Computed values

HgTb [Pm-3m, #221]
functional: r²SCAN
distance between the nearest terbium and mercury atoms: 3.21 Å

Ba3Np2O9Pu [P-3m1, #164]
functional: r2SCAN+U
Np spin moment magnitude (with SOC): 2.44 Bohr magnetons
Pu spin moment magnitude (with SOC): 3.36 Bohr magnetons

Mg3S2Se [Cc, #9], (010) surface, atoms: as cut
functional: r²SCAN
surface ionisation potential from a semi-local functional: 5.61 eV
surface electron affinity E_ea calculated with a semilocal XC functional: 1.86 eV

CaZn2Ga [Amm2]
functional: r²SCAN
unscreened free-electron (Drude) plasma energy: 4.34 eV
lowest bare plasma energy over all polarisations: 3.73 eV
ħω of the lowest plasmon: 12.49 eV
plasmonic quality factor −ε_1/ε_2 at 633 nm: 0.40
opaque-surface solar absorptance α_sol: 36 %
light transmittance τ_v of a 10 nm layer: 19 %

V5Mo4 [P-3m1]
functional: PET-OMat-S (machine-learned potential)
E_form: -0.11 eV atom⁻¹

InMg2Rh [Cmcm, #63]
functional: rSCAN
computed E_gap: 0.00 eV

Br8KMn2Sn [P-3, #147]
functional: r2SCAN+U+rVV10 shifted to the HSE06 gap
n_o(589 nm): 2.16
refractive index along the c axis at 589 nm: 1.57

CdMgSeTe [P3m1, #156]
functional: PBE0
computed E_gap: 2.42 eV

CEr5Ge3 [P6_3/mcm, #193]
functional: r²SCAN
maximum ρλ over the transport axes: 63.6 ×10⁻¹⁶ Ω m²

AuS2Y [R-3m, #166], substitutional Cr impurity at the Y site (Cr_Y)
functional: r2SCAN+rVV10 with HSE06 band edges
no. of unpaired electrons for defect charge 0: 3
no. of unpaired electrons for defect charge -1: 4

Au3In4 [R-3m, #166]
functional: HSE06
computed E_gap: 0.00 eV

AgCaGa2Zn [I-4m2, #119]
functional: r²SCAN
Ag 4d orbital occupancy per atom: 9.7
occupied Ag 4d band center relative to the Fermi level: -5.29 eV
Zn 3d orbital occupancy per atom: 10
occupied Zn 3d band center relative to the Fermi level: -7.42 eV
Ga 4s orbital occupancy per atom: 1.4
occupied Ga 4s band center relative to the Fermi level: -6.53 eV

CoF6Hf [R-3, #148]
functional: r2SCAN+U
Pugh's ductility index (B/G): 0.54
longitudinal speed of sound: 2.91 km s⁻¹
v_t: 2.12 km s⁻¹
v_m: 2.29 km s⁻¹
Debye temperature (Θ_D): 278 K
amorphous limit of the lattice thermal conductivity: 0.66 W/(m K)

amorphous SiO2–Al2O3 (91.3 mol% SiO2, 8.7 mol% Al2O3)
functional: HSE06
remark: a learned potential made the glass
computed E_gap (incl. tail states): 5.897 eV

ordered Sc0.2In0.8N [Cm, #8], neutral N self-interstitial (N_i), 30-atom cell
functional: r²SCAN
largest host-atom relaxation distance: 0.624 Å

Co2MnSn(111)/cubic ZnS(111)A stack
functional: r2SCAN+rVV10 with HSE06 band edges
remark: this method failed a lab check: a barrier's change between two metals on one substrate
Φ_Bn: 1.44 eV
Φ_Bp: 1.97 eV

NbC(100)/body-centered cubic W(100) junction
functional: r2SCAN+rVV10
work of separation W_sep: 6.39 J m-2
smallest cross-interface atomic separation: 2.07 Å
contact potential difference Φ(film) − Φ(substrate): -0.494 eV

In4(P2S6)3 [P21/c]
functional: BLYP
remark: it relaxed far from the starting structure
atomic volume: 46.2 Å^3/atom
expt.: volume 22.39 Å³/atom (diffraction)

Eu3I8Pb [P3m1, #156]
functional: r2SCAN+rVV10
total magnetic moment per atom: 1.75 μ_B/atom

bixbyite indium sesquioxide [Ia-3, #206], defect pair of a vacancy on the In sublattice and a substitutional Zn impurity at the In site (V_In–Zn_In)
functional: HSE06
metastable trap level E_t − E_v (2−/3−): 2.47 eV
metastable trap depth E_c − E_t (2−/3−): 0.14 eV

Au2BaMg2 [I4/mmm, #139]
functional: BEEF-vdW
computed E_gap: 0.00 eV

AlFr2O12Te3 [R-3m, #166]
functional: r²SCAN
average atomic basin volume of francium from Bader analysis: 34.8 Å3
average atomic basin volume of aluminum from Bader analysis: 3.2 Å3
average atomic basin volume of tellurium from Bader analysis: 8.4 Å3
average atomic basin volume of oxygen from Bader analysis: 13.4 Å3

As6Ba5Sn2 [Pbam, #55], 119Sn Mössbauer spectroscopy
functional: r2SCAN+rVV10
Sn Mössbauer isomer shift with respect to CaSnO3 or SnO2: 1.74 mm/s
QS(Sn): 0.55 mm/s
tin electric field gradient (V_zz): -6.24 ×10²¹ V/m²
EFG asymmetry parameter η at the Sn site: 0.60

LaMoN3 [C2/c]
functional: r²SCAN
molybdenum electric field gradient (V_zz): 6.34 ×10²¹ V/m²
EFG asymmetry parameter η at the Mo site: 0.45
Mo quadrupolar coupling magnitude: 3.37 MHz
highest Mo NQR frequency: 0.975 MHz

CrF2InSe [P4/mmm, #123]
functional: r²SCAN
wavelength of the dip in reflectivity: 460 nm
R_min at the reflectivity dip: 14 %

tetragonal lead monoxide, -1% uniaxial strain along [100]
functional: rVV10
conduction-band effective mass: 0.30 m0

Cs2Li2S4Ti [P4_2/mcm, #132]
functional: r2SCAN + spin-orbit coupling
energy separation of the spin-split valence bands: 0.00 meV
valence-band spin-splitting coefficient α: 0.00 eV Å
SOC-induced conduction-band spin splitting: 0.00 meV
spin-splitting coefficient α for conduction electrons: 0.00 eV Å

B2CuO6Pb2 [P2_1/c, #14], at 300 K
functional: r²SCAN
median mean free path of heat carriers: 18 nm
median heat-carrier speed: 1.7 km s⁻¹
κ-weighted median phonon relaxation time: 9.7 ps

ordered GeSe0.75S0.25 [P-1, #2], substitutional Ta impurity at the Ge site (Ta_Ge), site 2i at 0.24 0.62 0.62
functional: HSE06
E_ZPL (hole capture, initial charge 0): 0.75 eV
structural relaxation energy after a defect of charge 0 captures a hole: 0.23 eV
average phonon energy for hole capture in charge state 0: 17 meV
classical energy barrier for hole capture by multiphonon emission at charge 0: 0.29 eV
peak emission energy E_em for hole capture at charge 0 (if radiative): 0.52 eV
PL FWHM (300 K, hole capture, initial charge 0): 0.26 eV

Ag2GaS4Sn [I-4, #82]
functional: r²SCAN
sulfur electric field gradient (V_zz): -7.21 ×10²¹ V/m²
EFG asymmetry parameter η at the S site: 0.90
S quadrupolar coupling magnitude: 12.1 MHz
highest S NQR frequency: 6.82 MHz

Mg4Rh5Ti [P4/mmm, #123]
functional: r²SCAN
volume-normalized absorption cross section of a small nanosphere in water (400–700 nm): 18 μm²/μm³
volume-normalized absorption cross section of a small nanosphere in water (700–1350 nm): 6.3 μm²/μm³

ordered PbS0.5Se0.5, atomically thin sheet
functional: LDA
remark: doubtful
computed min. direct gap: 1.194 eV